tetragonal Li₇VN₄ [P4₂/nmc] was studied in DFT-HSE06, where its computed band gap equals 3.47 eV. Within DFT-r2SCAN, MnAlGe [Pmmn] (spins 90° spiral) is found to have a computed band gap of 0.00 eV. Measurements on MnAlGe (P4/nmm) find a band gap of 0 eV (metallic, no gap). tetragonal ordered MgIn₀.₇₅Ga₀.₂₅(110) [P4/mmm] (11.3 Å film) was studied in HSE12, where its computed band gap equals 0.00 eV. gamma′-Ni3Al [Pm-3m] (+2% uniaxial strain along [001], other dimensions held) was studied in DFT-HSE06, where its computed band gap equals 0.00 eV. When unstrained Ni3Al (Cu3Au type, Pm-3m) is measured, the band gap is 0 eV (a metal, no gap). monoclinic KTh₂(PO₄)₃ [C2/c] was studied in DFT-HSE06, where its computed band gap equals 7.01 eV. Within DFT-HSE06, orthorhombic CuAsTe [Pnma] is found to have a computed band gap of 0.00 eV. Within DFT-HSE06, monoclinic Ni₆Ga₂In [C2/m] (on the lattice of Ni6Ga2Al) is found to have a computed band gap of 0.00 eV. tetragonal Sr₂Rh₃AuBi₄ [P-4m2] was studied in r2SCAN+rVV10, where its computed band gap equals 0.00 eV. triclinic AgOs₂F₁₂ [P-1] was studied in DFT-HSE06, where its computed band gap equals 0.56 eV. Within r2SCAN+rVV10, monoclinic In₃PaBr₇ [Cm] is found to have a computed band gap of 1.02 eV. Within DFT-PBEsol, YPt3P [I4mm] is found to have a computed band gap of 0.00 eV. Within DFT-r2SCAN, orthorhombic Hf₂ZrPd₃ [Cmmm] is found to have a computed band gap of 0.00 eV. Within DFT-HSE06, monoclinic Cs₂UBr₅F [Cm] is found to have a computed band gap of 3.28 eV. tetragonal Pd₂PtAl₃ [P4/mmm] was studied in DFT-PBEsol, where its computed band gap equals 0.00 eV. Within DFT-HSE06, In2SnBr2Cl2 [C2/m] is found to have a computed band gap of 2.09 eV. Within DFT-HSE06, tetragonal SrNi₂Sb₂ [I4/mmm] is found to have a computed band gap of 0.00 eV. Within r2SCAN+rVV10, tetragonal W₅Se₂ [I4/mmm] is found to have a computed band gap of 0.00 eV. A sheet of WMoS2Te2 [P2/m] (2 layers) was studied in HISS, where its computed band gap equals 1.54 eV. In3Al3P2As4 [P3m1] was studied in evGW0@r2SCAN, where its computed band gap equals 1.43 eV. trigonal BiPdTeO₆ [P-31c] was studied in DFT-HSE06, where its computed band gap equals 1.70 eV. orthorhombic Sb₂S₃ [Pnma] was studied in HSE06+D3, where its computed band gap equals 1.68 eV. In experiments on it, the band gap is 1.7 eV (0 K). monoclinic Ba₂Cu₂Se₂S [C2/m] was studied in r2SCAN+rVV10, where its computed band gap equals 1.25 eV. rhombohedral CaPuO₄ [R-3m] was studied in DFT-HSE06, where its computed band gap equals 1.49 eV. Within DFT-HSE06, orthorhombic Y₃AgN [Imma] is found to have a computed band gap of 0.00 eV.